Computed values

## Ba5OS4 (I4)
r2SCAN+rVV10 and r2SCAN results
Raman shift of the strongest line: 65 1/cm
strongest Raman peak area as % of total spectral area: 24
scattering efficiency of the strongest Raman-active phonon: 45 ×10⁻⁹ per cm per sr
total Raman efficiency S$_{tot}$: 190 ×10⁻⁹ per cm per sr
⟨ε$_∞$⟩: 4.37

## Pd$_6$CuSn$_2$ (P4$_2$/mnm)
DFT (r2SCAN) results
DOS(E$_F$): 0.39 per eV per atom

## Cu2O (Fm-3m)
DFT (LDA) results
mean atomic volume: 10.4 Å³/atom
expt.: Cu2O (Pn-3m): volume 12.97 Å³/atom (diffraction)

## LaIrGe (P$\bar{6}$m2)
DFT (r2SCAN) results
in-plane ρλ product: 12.02 10⁻¹⁶ Ω m²
ρ × λ parallel to the c axis: 14.13 10⁻¹⁶ Ω m²

## MgNi$_7$B$_3$ (I4$_1$/amd)
DFT (r2SCAN) results
zz component of the Mg electric-field-gradient tensor in its principal axis system: -0.85 ×10²¹ V/m²
EFG asymmetry parameter η at the Mg site: 0.76
Mg quadrupolar coupling magnitude: 4.10 MHz
highest nuclear quadrupole resonance frequency of magnesium: 1.13 MHz

## Au$_2$B$_2$S$_2$TeSe (C2)
MACE-MPA-0 (machine-learned potential) results
mean atomic volume: 19.6 Å³/atom

## (H3O)K2UO2(C2O4)2(HSeO3)·H2O (P-1)
r2SCAN+U results
energy above the convex hull: 99 meV/atom
volumetric mass density: 3.02 g/cm^3

## In$_2$Ga$_3$ (Fdd2)
DFT (r2SCAN) results
heat of formation: 0.07 eV/atom

## Tb7PtI12 (R-3)
r2SCAN+rVV10 shifted to the HSE06 gap results
remark: 4f levels left out
calculated blueshift of the absorption onset from the bandgap: 0.15 eV
photon energy hν at the 10 per micron onset of direct absorption: 1.15 eV
α$_{dir}$(589 nm): 17 per μm
η$_{max}$ of an ideal 0.5 μm thick solar cell (direct transitions only): 11.5 %

## HgNb$_2$Te$_4$ (P3m1)
r2SCAN+rVV10 results
N(E$_F$) with SOC: 0.28 per eV per atom

## ScCo$_2$Si$_3$ (C2/m)
DFT (r2SCAN) results
mean atomic volume: 13.2 Å³/atom

## CdSiAsN (I2$_1$2$_1$2$_1$)
DFT (PBEsol) results
heat of formation: -0.21 eV/atom